Al3NdNi2 [#191] by DFT-r2SCAN -> rate of change of the top mode's frequency with pressure 6.8 cm-1/GPa, mode gamma of the highest-energy phonon 1.74, minimum phonon Gruneisen parameter with a low-frequency cutoff of 50 cm-1 0.21, B 116 GPa
Mn4Nb2O9 [#165] by r2SCAN+U -> rate of change of the top mode's frequency with pressure 2.3 cm-1/GPa, mode gamma of the highest-energy phonon 0.47, minimum phonon Gruneisen parameter with a low-frequency cutoff of 50 cm-1 0.05, B 154 GPa; vs lab value: bulk modulus = 145.9 GPa (powder, high-pressure synchrotron XRD)
ruthenium monophosphide [#62] by DFT-r2SCAN -> rate of change of the top mode's frequency with pressure 1.2 cm-1/GPa, mode gamma of the highest-energy phonon 0.53, B 204 GPa
3R β-cuprous thiocyanate [#160] by DFT-r2SCAN -> rate of change of the top mode's frequency with pressure 6.0 cm-1/GPa, mode gamma of the highest-energy phonon 0.12, minimum phonon Gruneisen parameter with a low-frequency cutoff of 50 cm-1 -0.27, B 45 GPa
monoclinic MnS4Sb2 by r2SCAN+rVV10 -> rate of change of the top mode's frequency with pressure -6.0 cm-1/GPa, mode gamma of the highest-energy phonon -0.44, minimum phonon Gruneisen parameter with a low-frequency cutoff of 50 cm-1 -0.54, B 25 GPa
CsFeMo2O8 [#147] by r2SCAN+U -> rate of change of the top mode's frequency with pressure -4.5 cm-1/GPa, mode gamma of the highest-energy phonon -0.07, minimum phonon Gruneisen parameter with a low-frequency cutoff of 50 cm-1 -0.07, B 15 GPa
copper(I) dicyanamide [#63] by r2SCAN+rVV10 -> rate of change of the top mode's frequency with pressure 4.2 cm-1/GPa, mode gamma of the highest-energy phonon 0.03, minimum phonon Gruneisen parameter with a low-frequency cutoff of 50 cm-1 -0.65, B 19 GPa